Calculated properties

NaPaO3 (space group Im-3, No. 204) by r2SCAN → ΔE_f -3.30 eV per atom
hexagonal close-packed Re, external pressure of 8 GPa by PET-OMAD-S (machine-learned potential) → C44 145.9 GPa, ν_H 0.322, longitudinal wave speed c_L in a polycrystal 5.071 km s⁻¹, S-wave velocity of the polycrystalline material 2.598 km s⁻¹, elastic Debye temperature θ_D 357.6 K [experimental value: Re (P63/mmc) at ambient pressure: Poisson's ratio 0.29 (single crystal, Hill average of measured single-crystal constants), longitudinal speed of sound 5.3 km/s, transverse speed of sound 2.89 km/s (ultrasonic), Debye temperature 430 K (calorimetric, low-temperature limit); Re (hcp, P63/mmc) at ambient pressure: C44 160.54 GPa (single crystal, 298 K, adiabatic)]
Rb2W4O13 (space group P6, No. 168) by r2SCAN → density ρ 6.57 g/cc, signed distance to the hull of all other phases (positive above) 6 meV/atom, cohesion energy 6.07 eV per atom
CuTiS2 (space group P-3m1) by RPBE → volume 15.9 Å³ per atom
RaThTe4 (space group P21), gap: G0W0, wavelength: 1064, thickness: 500 by r2SCAN+rVV10 → calculated Kane energy E_P of the lowest direct interband transition 2.72 eV
HfReS2Te2 (space group Imm2), (110) surface, 10.5 Å film by PBE → specific surface energy 0.33 J/m2
Hf4S3Se5 (space group Cm, No. 8), sheet, N = 2 layers by PBE+D3(BJ) → cleaving energy 0.45 J/m2
SrRu3C (space group Pm-3m, No. 221) by r2SCAN → density ρ 9.02 g/cc, cohesion energy 5.26 eV per atom, DOS at E_F 0.85 per eV per atom